Computed values

At the the Bethe-Salpeter equation for an X-ray absorption spectrum (on r2SCAN's bands) level, rhombohedral K2Mg(CO3)2 [R-3m, no. 166] shows a cross-section at the first peak of the C K edge by the Bethe-Salpeter equation of 8.70 Mb.

According to DFT (r2SCAN), hexagonal PrPdP [P63/mmc, no. 194] has a colour CIELAB (L*) of 72, a colour CIELAB (a*) of -1, a colour CIELAB (b*) of 12 and a colour CIELAB (C*) of 12.

At the DFT-PBEsol level, tetragonal Hf2GeAs3 [P-4m2, no. 115] shows a lowest optical phonon at the zone centre (negative if imaginary) of 69.14 cm⁻¹, a resistivity from phonons at 300 K (in the basal plane) of 24.33 μΩ cm, a resistivity from phonons at 300 K (along c) of 106.7 μΩ cm, an electron-phonon coupling constant λ of 0.566 and an electrons' mean free path at 300 K of 6.397 nm.

At the DFT-PBEsol level, Bi2Se3 [P21/m] (-4.5% biaxial strain in the (100) plane, other dimensions held) shows a lowest optical phonon at the zone centre (negative if imaginary) of 37.34 cm⁻¹.

According to DFT (r2SCAN), HoNiP [P63/mmc] has an interband ε2 (0.5 eV) of 23, an interband ε2 (0.75 eV) of 18, an interband ε2 (1 eV) of 16, an interband ε2 (1.25 eV) of 15, an interband ε2 (1.5 eV) of 14 and an interband ε2 (2 eV) of 13.

At the DFT (r2SCAN) level, monoclinic Ba4Ga2O7 [P21/c, no. 14] shows a distance to the next valence band of 0.00 eV.

At the hybrid DFT (HSE06) level, trigonal BaPtTaO6 [P312, no. 149] shows a sizes of the largest moments within atomic spheres (Pt) of 0.36 μB and a sizes of the largest moments within atomic spheres (O) of 0.17 μB.

At the r2SCAN with HSE06 band edges level, a N atom occupying an O lattice site (N_O) in trigonal LaPdSbO6 [P312, no. 149] (in equilibrium with the phases into which the crystal would decompose) shows a formation energy with Fermi level in mid gap of 4.50 eV.

According to DFT (r2SCAN), monoclinic La2AgAu [P21/m, no. 11] has a unscreened plasma energy of free electrons of 2.56 eV, a least unscreened plasma energy over polarisations of 2.36 eV, a lowest plasmon of 10.97 eV, a plasmonic quality −ε1/ε2 at 633 nm of 0.61, a sunlight absorbed by an opaque piece of 38 % and a daylight through a 10 nm film of 37 %.

At the r2SCAN+rVV10 level, trigonal NaPbLaBr6 [P-31c, no. 163] shows a nearest neighbours (Na–Br) of 2.92 Å, a nearest neighbours (La–Br) of 2.94 Å and a nearest neighbours (Pb–Br) of 3.02 Å.

According to hybrid DFT (HSE06), orthorhombic V2Ni2PtPd [Pmm2, no. 25] has an energy of formation of -0.31 eV/atom.

According to DFT (r2SCAN), monoclinic BaIn2(P2O7)2 [C2/c, no. 15] has a hydrostatic bulk modulus of 55.0 GPa.

According to DFT (r2SCAN), rhombohedral Y2Ru3Rh [R-3m, no. 166] has an energy of formation of -0.42 eV/atom.

At the DFT (r2SCAN) level, rhombohedral Pt3Ag [R-3m, no. 166] shows an energy of formation of -0.01 eV/atom.

According to DFT-PBEsol, a tetragonal VPd5Au2(100) slab [I4/mmm, no. 139] (7.9 Å film) has a surface energy of 1.79 J/m2.

According to DFT (r2SCAN), orthorhombic La2(CN2)NCl [Cmmm, no. 65] has a mean electron mass of 1.10 m_e.

According to r2SCAN+SOC, a P atom occupying a N lattice site (P_N) (site 5 of 5) in tetragonal Hf4Zr3C2N5 [I4mm, no. 107] (10% P) has a density of states within about 0.4 eV of the Fermi level of 0.270 states/eV per atom.

According to GAM, a neutral N interstitial (N_i) in tetragonal ordered La4Si0.5Ge2.5 [I-4, no. 82] (28-atom cell, from the pure elements) (remark: doubtful: it includes the strain energy of another functional's geometry) has a defect formation energy of -0.67 eV.

According to vdW-DF-C09, C2H12Ga2N2 [P21/c] (at 2 GPa) has a calculated band gap of 4.70 eV.

According to DFT (r2SCAN), rhombohedral SrPtAuIn [R3m, no. 160] has a mean Bader charge (Sr) of 1.45 e, a mean Bader charge (Pt) of -1.15 e, a mean Bader charge (Au) of -0.87 e and a mean Bader charge (In) of 0.57 e.

At the r2SCAN+rVV10 level, monoclinic C8H14N2O9 [P21, no. 4] shows an electron density of states mass of 6.7 m_e, an effective density of conduction states at 300 K of 4.4e+20 per cm³, a distance to the next conduction band of 0.00 eV, a hole mass of 4.1 m_e, a hole density of states mass of 4.3 m_e and an effective density of valence states at 300 K of 2.2e+20 per cm³.

According to r2SCAN+rVV10, rhombohedral VIrNiSi3 [R3m, no. 160] (remark: doubtful: the gap is so narrow that the bands may be inverted) has a mean electron mass of 2.66 m_e.

According to DFT (r2SCAN), the (010) surface of WO3 [P212121] (ending in half a plane of WO over O) has an outer atoms move out from slab middle (O) of 0.77 Å and an outer atoms move out from slab middle (W) of -0.95 Å.

According to DFT (r2SCAN), hexagonal NaBa3RuIrO9 [P63mc, no. 186] has an energy of formation of -2.06 eV/atom.

At the DFT (r2SCAN) level, monoclinic Cr4MnGa [C2/m, no. 12] shows a quadrupole coupling size (Ga) of 2.86 MHz and a highest NQR line (Ga) of 1.59 MHz.

At the r2SCAN+rVV10 with HSE06 band edges level, a Na antisite on the Ga site (Na_Ga) in hexagonal K6Na3GaSb4 [P63/mmc, no. 194] shows a transition level above valence band (+1/0) of 0.19 eV, a transition level below conduction band (+1/0) of 1.19 eV, a transition level above valence band (0/-1) of 0.50 eV, a transition level below conduction band (0/-1) of 0.88 eV, a transition level above valence band (-1/-2) of 1.31 eV and a transition level below conduction band (-1/-2) of 0.07 eV.

According to DFT (r2SCAN), D03 Fe3Si (at 600 K) has a median free path (heat carriers) of 3.1 nm, a median speed (heat carriers) of 3.3 km/s and a median lifetime (heat carriers) of 1.0 ps.

At the DFT (r2SCAN) level, B20 MnSi [P213, no. 198] (remark: metallic, and in good metals electrons carry most of the heat) shows a bulk over shear modulus of 1.78, a longitudinal sound speed of 7.54 km/s, a transverse sound speed of 4.27 km/s, a mean sound speed of 4.75 km/s, a Debye temperature of 620 K and a minimum lattice thermal conductivity of 1.7 W/(m K). Measurements on MnSi (P213) find a Debye temperature of 660 K (single crystal, from elastic constants, from measured low-temperature elastic constants).

At the MACE-MPA-0 (machine-learned potential) level, rhombohedral ordered Mg0.25Cd0.75S0.5Se0.5 [R-3m, no. 166] shows a lowest optical phonon at the zone centre (negative if imaginary) of 40.63 cm⁻¹.

According to DFT (r2SCAN), tetragonal SrZn2In2 [I4/mmm, no. 139] has a field gradient Vzz (Sr) of 1.96 ×10²¹ V/m², a field gradient's asymmetry (Sr) of 0.00, a quadrupole coupling size (Sr) of 14.4 MHz, a highest NQR line (Sr) of 2.40 MHz, a field gradient Vzz (Zn) of -2.14 ×10²¹ V/m² and a field gradient's asymmetry (Zn) of 0.00.

According to r2SCAN+rVV10, CrTa2Se6 [C2/m] has an elastic constant (C46) of 20.2 GPa.

At the DFT (r2SCAN) level, monoclinic Sr2Cu2S3 [C2/m, no. 12] shows a volume of 22.4 Å³/atom.